Simulation summary

Cu2MgGeTe4 (I-42m), Ge on Mg's site, in the growth that favours it most by r2SCAN+rVV10 with HSE06 band edges (remark: further charges may be stable) → defect formation energy of the +2 charge state for EF at the valence band edge 0.20 eV, defect formation energy of the +1 charge state for EF at the valence band edge 0.32 eV, defect formation energy of the 0 charge state for EF at the valence band edge 0.71 eV
BiCuP2Se6 (R-3), electrons by r2SCAN + spin-orbit coupling (remark: The undoped crystal's own electrons and holes change the coefficient by 10 μV/K or more up to 10¹⁸ per cm³ at 900 K, and the second set's often at heavier doping and lower temperature too. Those values hang on the gap, and on giving electrons and holes the same relaxation time. r2SCAN usually makes a gap too narrow) → thermopower S with 1e+18 carriers/cm³ at 900 K -632 uV/K, thermopower S with 1e+19 carriers/cm³ at 900 K -452 uV/K, thermopower S with 1e+20 carriers/cm³ at 900 K -261 uV/K, thermopower S with 1e+21 carriers/cm³ at 900 K -82 uV/K
ordered CuAlSe0.5S1.5 (C2, monoclinic), under uniaxial strain of +1% in the [010] direction by DFT (LDA) → energy difference ΔE with respect to the unstrained lattice 0.388 meV per atom, σ_uniaxial (tensile > 0) 0.681 GPa
β-mercuric sulfide (F-43m, cubic) by PET-MAD-S 1.6+D3(BJ) (machine-learned potential) → volume 26 Å³ per atom; vs experiment: volume 25.05 Å³/atom (diffraction)
CrNa3O4 (111) surface (P-42m, tetragonal) by DFT-r2SCAN → specific surface energy 0.5 J/m²
TmOI(001) grown on InP(100) by r2SCAN+rVV10 with HSE06 band edges (remark: 4f levels left out) → VBM of TmOI relative to InP -1.54 eV, CBM of TmOI relative to InP 1.09 eV
AsMn2V (Fm-3m, cubic) by r2SCAN + spin-orbit coupling → local orbital moment on V for spin quantisation along the a axis -0.021 μB, local orbital moment on Mn for spin quantisation along the a axis 0.020 μB
stannite copper zinc silicon selenide by DFT-r2SCAN → hull distance 6 meV per atom, cohesive energy 3.49 eV/atom, crystallographic density Dx 5.27 g/cm³; vs experiment: Cu2ZnSiSe4 (orthorhombic wurtz-stannite, Pmn21): density 5.22 g/cm³ (observed)
CrGe2Br6 (C2/m) by DFT-HSE06 → calculated Eg (direct) 2.50 eV
Ag3Cl8Hf (C222, orthorhombic) by r2SCAN+rVV10 → Ag 4d orbital occupancy per atom 9.8, occupied Ag 4d band centre relative to EF -2.53 eV, Hf 5d orbital occupancy per atom 2.4, Cl 3p orbital occupancy per atom 5.4, occupied Cl 3p band centre relative to EF -2.97 eV
CdCsCuS2 (Cmme, orthorhombic) by PET-OMAD-S (machine-learned potential) → heat of formation -0.7 eV/atom
Cmcm YGe3(010) on Fm-3m YSb(100) by r2SCAN+rVV10 → shortest film–substrate distance 2.74 Å, contact potential difference 0.845 eV
ordered Hf0.5Ti0.5Se2 (P2/m, monoclinic) by DFT-r2SCAN → electronic DOS in a window of about ±0.4 eV centered on the Fermi energy 0.186 states/eV per atom
zinc telluride (P6_3/mmc, hexagonal), relaxed from the NiAs structure type by DFT-HSE06 → calculated band gap 0.0 eV; vs experiment: ZnTe (F-43m): band gap 2.26 eV (298 K)
AsVZr (P2_1/m, monoclinic) by DFT-r2SCAN → average Bader charge of Zr 1.29 e, average Bader charge of V 0.50 e, average Bader charge of As -1.79 e
La6SnSe5 (C2/m) by r2SCAN+rVV10 → real relative permittivity (n² − k²) at 633 nm 1.8, Im(ε) at 633 nm 7.0
Mg2S3Zn (Cc, monoclinic), at T = 600 K by DFT-r2SCAN → median mean free path of heat carriers 49 nm, median vg (heat carriers) 3.1 km/s, τ_median of heat-conducting phonons 13 ps
Fe4Ni3 (I4/mmm, tetragonal) by DFT-PBEsol → magnetic moment 1.6 Bohr magnetons per atom
C12H11IN2O (P-1, triclinic) by r2SCAN+rVV10 shifted to the HSE06 gap → 589 nm refractive index along an indicatrix axis inclined at 48° to b 1.71, refractive index n at 34° from [100] (λ = 589 nm) 1.88, index of refraction at 589 nm for light polarized 23° from the c-axis 2.01
2H-tungsten diselenide by r2SCAN+rVV10 → epitaxial strain on MoS2(0001) (best simple symmetry-preserving lattice match) 3.84 %
Pb4MgSe2Te3 (I4mm) by DFT-PBEsol → volume 30 Å³ per atom
ScRu2 (Fd-3m) by DFT (LDA) → heat of formation -0.3 eV/atom
Nb5Sn (Cmmm, orthorhombic) by DFT-r2SCAN → volume-normalized absorption cross section of a small nanosphere in water (400–700 nm) 12 μm²/μm³, volume-normalized absorption cross section of a small nanosphere in water (700–1350 nm) 3.7 μm²/μm³
ordered Pd2In0.5Ga0.5Al2 (C2/m, monoclinic), under uniaxial strain of -3% in the [001] direction by CHGNet 0.3.0 (machine-learned potential) → volume 17 Å³ per atom
Ti5Fe4Rh (P4/mmm) by DFT-r2SCAN (remark: doubtful) → single-crystal elastic constant C13 2.13 GPa, single-crystal elastic constant C33 178.2 GPa, single-crystal elastic constant C44 56.41 GPa, largest on-site spin moment 1.698 μB, Poisson's ratio νH in the Hill approximation 0.088, polycrystalline longitudinal elastic wave velocity vl 4.742 km/s
Fe5Ir (C2/m, monoclinic) by MACE-MPA-0 (machine-learned potential) → heat of formation 0.0 eV/atom
Cl9Cr2Cs3Na (P-3m1, trigonal) by r2SCAN+U+rVV10 → electron mass m* in the basal (ab) plane 0.68 m_e, electron effective mass along [001] 1.1 m_e
IrAu2Sn6 (Immm) by DFT-r2SCAN → CIE L* 85, a* coordinate in CIELAB color space -1, CIE 1976 b* coordinate 10, C*ab 10
Mo2O6Sc (P2_1, monoclinic) by r2SCAN+U → elastic constant C11 320 GPa, elastic constant C12 185 GPa, elastic constant C13 144 GPa, elastic constant C22 274 GPa, elastic constant C23 168 GPa, elastic constant C33 360 GPa
FeLaSr (Cmcm, orthorhombic) by DFT-PBEsol (remark: without LO-TO splitting) → top zone-centre optical mode 242 1/cm
ordered Mg0.5Zn0.5O (I4_1/amd, tetragonal) by MACE-MPA-0 (machine-learned potential) → lowest optical phonon frequency at Γ (imaginary shown as negative) 150.2 1/cm
HfLi2O4Rb2 (C2/m, monoclinic) by DFT-r2SCAN → density-of-states mass of conduction electrons 1.3 m_e, Nc at 300 K 3.5e+19 per cm³, splitting between the lowest and second-lowest conduction bands 0.96 eV, effective mass of a hole (m*h) 3.1 m_e, m*_DOS,h 3.3 m_e, NV (300 K) 1.5e+20 per cm³